Calculated properties

P6 Re1 V3 W2 (P-31m) | RPA@r2SCAN | formation energy -0.60 eV per atom
Cl3 K1 Rb1 Tl1 (P21/m) | r2SCAN+rVV10 | K quadrupolar coupling constant CQ (absolute value) 1.81 MHz | max. NQR freq. (K) 0.905 MHz | EFG tensor eigenvalue Vzz for Tl 8.41 ×10²¹ V/m² | (Vxx − Vyy)/Vzz at the Tl site 0.54
glassy Al25Lu14.7Si4.9O27.7N27.7 | r2SCAN+rVV10 (remark: a learned potential made the glass) | constant-volume specific heat (harmonic approximation, 500 K) 0.503 kJ/(kg K) | constant-volume specific heat (harmonic approximation, 600 K) 0.527 kJ/(kg K)
Ni3 Sn2 Zn2 (R3m) | DFT (r2SCAN) | ε2 at 0.5 eV excluding the intraband (Drude) term 59 | ε2 at 0.75 eV excluding the intraband (Drude) term 27 | ε2 at 1 eV excluding the intraband (Drude) term 22 | ε2 at 1.25 eV excluding the intraband (Drude) term 16 | ε2 at 1.5 eV excluding the intraband (Drude) term 11 | ε2 at 2 eV excluding the intraband (Drude) term 11
CrFe2GaC (P4/mmm) | DFT (r2SCAN) | μ0M 0.12 T | spin polarization P at the Fermi energy 6 %
Hf1 Ru2 Sn1 (P4/mmm) | DFT (r2SCAN) | ρ × λ (worst axis) 429 ×10⁻¹⁶ Ω m²
Au1 Cu2 Sc8 (C2/m) | DFT (r2SCAN) | calculated electronic band gap Eg with SOC included 0.00 eV
AlNb2N3 (P63/mmc), (10-12) surface | DFT (r2SCAN) | surface energy σ 2.95 J m-2
Cu2 Ge1 Mg1 Te4 (I-42m) | HSE06+SOC | Seebeck coefficient along a at zero doping and T = 600 K -119 μV/K | Seebeck coefficient along a at zero doping and T = 900 K -54 μV/K | Seebeck coefficient Sc of the undoped material at 600 K 65 μV/K | Seebeck coefficient Sc of the undoped material at 900 K 131 μV/K
Engel's salt (KMgH9C2O10) | DFT (r2SCAN) | ∂Eg/∂p 179 meV/GPa | calculated ∂Eg/∂(ln V) -5.45 eV | calculated hydrostatic deformation potential of the lowest direct gap (dE/d ln V) -5.77 eV | modulus of hydrostatic compression 30.4 GPa
Au1 Br3 Fr4 (Cmmm) | r2SCAN+rVV10 | CBM effective mass 0.61 m_e
Sc2HfAl9 (P4/mmm) | DFT (r2SCAN) | avg. Bader charge (Sc) 1.25 e | avg. Bader charge (Hf) 0.72 e | avg. Bader charge (Al) -0.36 e
Mn3 V1 Zr2 (P63/mmc) | r2SCAN+SOC | spin magnetisation 0.47 T
P63/mmc Dy(10-10) on I41md NbP(103) | r2SCAN+rVV10 | interfacial work of separation 3.20 J m-2 | shortest interatomic distance across the interface 2.69 Å | work function of Dy minus that of NbP -1.51 eV
As1 La4 S2 Se1 (P2/m) | r2SCAN+rVV10 | ε2 at 0.5 eV excluding the intraband (Drude) term 40 | ε2 at 0.75 eV excluding the intraband (Drude) term 8.9 | ε2 at 1 eV excluding the intraband (Drude) term 3.6 | ε2 at 1.25 eV excluding the intraband (Drude) term 2.1 | ε2 at 1.5 eV excluding the intraband (Drude) term 1.4 | ε2 at 2 eV excluding the intraband (Drude) term 1.4
Cl4 F6 P1 Sb1 (P4/n) | r2SCAN+rVV10 | density of states effective mass for electrons 2.5 m_e | effective density of states in the conduction band at 300 K 1e+20 cm^-3 | spacing of the two lowest CBs 0.16 eV | effective mass of holes 12 m_e | mdh* 18 m_e | valence band effective density of states Nv at 300 K 1.9e+21 cm^-3
Ir2 Sn1 Te6 (C2/m) | r2SCAN+rVV10 | Drude plasma energy ħΩ_p 2.79 eV | square root of the mean-square Fermi velocity 4.50 ×10⁵ m/s | ρ0λ product 31.5 ×10⁻¹⁶ Ω m² | minimum unscreened plasma frequency 2.02 eV | max. plasma freq. 3.77 eV | electrical resistivity times electron mean free path (ρ·λ) for transport along the best axis 19.2 ×10⁻¹⁶ Ω m²
Bi1 Sb3 Te6 (P21/m) | r2SCAN+rVV10 | G 7.5 GPa | elastic modulus (E) 20.4 GPa | Poisson ratio (ν) 0.36 | crystal density 6.41 g/cm^3 | modulus of hydrostatic compression 22.2 GPa | Ranganathan–Ostoja-Starzewski anisotropy index 16; vs measured: Bi1 Sb3 Te6 (alloy, R-3m): shear modulus 20 GPa (ultrasonic pulse-echo); Bi0.5Sb1.5Te3 (alloy, R-3m): Young's modulus 45 GPa (polycrystal, ball milled, spark plasma sintered, grain size about 63 um, PEM), Poisson's ratio 0.24 (polycrystal, zone melted, parallel to growth direction), bulk modulus 43.7 GPa (initial sample before powdering, 4 mass% excess Te, ultrasonic)
Hg1 S1 Te3 Zn3 (P3m1), ε_biax = +0.8% in the (10-10) plane | MS2 | calculated Eg 0.00 eV
Zn2CrV3O8 (R-3) | r2SCAN+U | elastic stiffness constant C11 298 GPa | elastic stiffness constant C12 146 GPa | elastic stiffness constant C13 134 GPa | elastic stiffness constant C33 299 GPa | elastic stiffness constant C44 64.5 GPa | elastic stiffness constant C14 12.7 GPa
Ce1 Cs1 Ni1 S3 (Cmcm) | r2SCAN+rVV10 | hole effective mass along a 3.5 m_e | c-axis hole mass mh,c 12 m_e
Ge2 Mn3 Sc3 Si1 (P-62m) | r2SCAN+SOC | orbital magnetic moment of scandium with spins along c -0.001 μ_B
La4 N2 Se3 (C2/c), vacant nitrogen site (VN) | hybrid DFT (HSE06) | triple donor level (+3/+2) above Ev 1.15 eV | triple donor level (+3/+2) below Ec 1.24 eV | double donor level (+2/+1) above Ev 2.10 eV | double donor level (+2/+1) below Ec 0.29 eV
C4H8K2N4NiO10(11-1) slab (P21/c), outermost layer O (out of CHON), subsurface half a layer of C2O2, H2O2, KHO2N, C, CHN (out of CHON) and KHO, from the bulk band edges | hybrid DFT (HSE06) | surface EA 2.03 eV
Ag1 Ba2 Sb1 (Amm2) | r2SCAN+rVV10 | percentage of solar radiation absorbed by an opaque slab 62 % | light transmittance τv of a 10 nm layer 45 % | width of the energy range where the principal components of Re ε differ in sign 0.00 eV | interband ε2 averaged over 800–2500 nm 10
Ca1 Ga4 O7 (C2/c), under +3% shear between [100] and [010] | hybrid DFT (HSE06) (remark: doubtful: the cell may not be fully relaxed) | calculated Eg 4.44 eV
Ag1 F6 Zn1 (P-31c) | DFT (r2SCAN) | mean force-constant self-term for Ag 533 N/m | mean force-constant self-term for Zn 185 N/m | mean force-constant self-term for F 108 N/m
Al1 Br4 Cd1 (P-1) | r2SCAN+rVV10 | NN Al–Br separation 2.27 Å | Cd–Cd nearest-neighbor distance 2.62 Å
Cr3 Rh13 (Amm2) | DFT (r2SCAN) (remark: doubtful) | net magnetic moment μ 0.28 μB per atom
Ca2 Cu1 N1 Se1 (P4/mmm) | DFT (r2SCAN) | E_hull 83 meV/atom | cohesive energy (E_coh) 4.32 eV per atom | crystal density 4.30 g/cm^3
Ge1 Pd1 Zr1 (Pnma) | DFT (r2SCAN) | calculated Eg 0.00 eV
Ca2 O6 Sc1 Ta1 (P21/m) | DFT (r2SCAN) | E_hull 23 meV/atom | cohesive energy (E_coh) 6.80 eV per atom | crystal density 5.46 g/cm^3 | energy of formation including the spin-orbit interaction -3.477 eV per atom